Task: estimate the r2SCAN+rVV10 result for TlHgScCl6 (P-31c).
Answer: first-neighbor distance r(Sc–Cl) 2.50 angstrom, first-neighbor distance r(Hg–Cl) 2.67 angstrom and first-neighbor distance r(Tl–Cl) 3.14 angstrom

Task: estimate the DFT-HSE06 result for ZnAl₂SiN₄ (Pm).
Answer: wavenumber of the lowest-lying optical phonon at the Brillouin zone centre (negative if imaginary) 162.4 1/cm

Task: estimate the HSE06+D3(BJ) result for C₄Br₄S₃ (P-1).
Answer: ΔEf 0.07 eV atom⁻¹

Task: estimate the DFT-r2SCAN result for YIrSn (Pnma).
Answer: Y phonon band center 133 1/cm, Ir phonon band center 100 1/cm and Sn phonon band center 142 1/cm

Task: estimate the DFT-r2SCAN result for Ca₂Rh₃AlSi₄ (P-4m2).
Answer: elastic tensor component C11 155 GPa, elastic tensor component C12 98.0 GPa, elastic tensor component C13 108 GPa, elastic tensor component C33 191 GPa, elastic tensor component C44 53.6 GPa and elastic tensor component C66 33.8 GPa

Task: estimate the DFT-r2SCAN result for FeB2 (Pmmn).
Answer: max. atomic-sphere spin moment ms 0.46 Bohr magnetons

Q: What does r2SCAN with HSE06's shift give for As₂₉Ge₁₀In₉Se₅₂ glass (remark: a learned potential made the glass)?
A: The index of refraction at 1550 nm is 2.894.

Task: estimate the DFT-r2SCAN result for TmBi₂O₄Cl (P4/mmm) (at 600 K).
Answer: upper cut-off frequency enclosing 50% of the integrated spectral thermal conductivity κ(ω) 61 1/cm and upper cut-off frequency enclosing 90% of the integrated spectral thermal conductivity κ(ω) 335 1/cm

Q: What does r2SCAN+rVV10 give for a neutral Ga vacancy in Ga2Te5 (I4/m) (Ga-rich)?
A: The formation energy E_f is 2.87 eV.

Task: estimate the HSE06 with spin–orbit coupling result for holes in silicon ditelluride (SiTe₂) (P2₁/c).
Answer: peak relaxation-time-normalized power factor at 900 K 29 ×10¹⁰ W/(m K² s)

Task: estimate the r2SCAN+rVV10 result for MgGaBi (Pnma).
Answer: Ga 4s partial density of states at the Fermi level per eV per Ga atom 0.045, Ga 4p partial density of states at the Fermi level per eV per Ga atom 0.24, Bi 6s partial density of states at the Fermi level per eV per Bi atom 0.049 and Bi 6p partial density of states at the Fermi level per eV per Bi atom 0.096

Q: What does HSE06+BSE give for ordered Hf₀.₅Zr₀.₅O₂ (Cmmm)?
A: The lowest direct exciton binding energy is 0.437 eV and the refractive index at 589 nm including excitonic effects is 2.210.

Q: What does DFT-r2SCAN give for MnGeO (Imm2) (at 300 K)?
A: The cubic-to-harmonic force ratio in percent at classical thermal displacements is 26, the four-phonon percentage of the total scattering rate of heat-carrying phonons is 11 and the off-diagonal contribution to lattice thermal conductivity in percent is 12.

Task: estimate the r2SCAN+U result for MnSn(BO3)2 (R-3).
Answer: K0 153 GPa

Task: estimate the r2SCAN+rVV10 result for the (100) face of CuHgInTe₃ (Cm) (In-terminated, with Te beneath).
Answer: workfunction 3.62 eV

Task: estimate the DFT-PBEsol result for full-Heusler MnCo₂Ge (at 5 GPa).
Answer: near-Fermi-level density of states (DOS, window half-width ≈ 0.2 eV) 0.309 states/eV per atom, mean magnitude of the group velocity on the Fermi surface 5.181 10⁵ m/s, spin polarization near the Fermi level 97.43 % and highest spin moment of any atom 2.960 Bohr magnetons
In the lab, MnCo2Ge (Fm-3m) at ambient pressure shows an ordered moment of 3.61 μB (for Mn, spin moment, neutron scattering).

Task: estimate the DFT-r2SCAN result for EuTl₃ (P6₃/mmc).
Answer: G-modulus 8.5 GPa, modulus of elasticity in tension 23.7 GPa, Poisson ratio (ν) 0.39, ρ_calc 11.1 g cm⁻³, bulk modulus of elasticity 36.5 GPa and universal anisotropy factor AU 1.1

Task: estimate the DFT-r2SCAN result for SrZr₃Sb₄ (Fmmm).
Answer: G-modulus 37 GPa and modulus of elasticity in tension 92 GPa

Q: What does G0W0+BSE give for BClBrI (P2₁/m)?
A: The lowest direct exciton binding energy is 2.591 eV, the energy of the lowest optically active exciton is 5.162 eV and the refractive index at 589 nm including excitonic effects is 1.704.

Task: estimate the r2SCAN+rVV10 result for the (010) surface of Y6IrI10 (P-1) (ending in I over I and Y, from the bulk band edges).
Answer: surface ionization energy 4.05 eV

Task: estimate the DFT (LDA) result for cesium hexachlorotitanate (Cs₂TiCl₆) (P-3m1).
Answer: ΔEf -2.13 eV atom⁻¹
In the lab, Cs2TiCl6 (Fm-3m) shows a formation enthalpy of -1797 kJ/mol.

Q: What does r2SCAN+rVV10 give for RaYAgSe3 (Cmcm)?
A: The silver 4d occupation number per atom is 9.8, the Ag 4d-band center vs. VBM (occupied states) is -3.91 eV, the yttrium 4d occupation number per atom is 1.8, the selenium 4p occupation number per atom is 5.0 and the Se 4p-band center vs. VBM (occupied states) is -2.21 eV.

Q: What does DFT-HSE06 give for cadmium metasilicate (CdSiO₃) (C2/c)?
A: The computed direct gap Eg^dir is 4.63 eV and the computed energy gap including spin-orbit interaction is 4.45 eV.
Experiment gives CdSiO3 (P21/c) a band gap of 5.1 eV (powder, 10 K, synchrotron UV-VUV luminescence excitation edge).

Q: What does rVV10 give for RbH₂I (Pmmn) (on the lattice of CsH2I)?
A: The wavenumber of the lowest-lying optical phonon at the Brillouin zone centre (negative if imaginary) is -156.0 1/cm.